Calculated properties

## Rb2CdBr2F2 (No. 139)
DFT-HSE06 results
computed least direct gap: 4.68 eV
computed band gap with spin-orbit coupling: 4.46 eV

## BiSeI (Pnma)
the RPA on formation and cohesion (on r2SCAN's orbitals) results
cohesive energy by the RPA: 2.49 eV per atom
formation energy by the RPA: -0.466 eV per atom
experiment: formation enthalpy = -102.4 kJ/mol (powder, 298 K, EMF with an ionic-liquid electrolyte)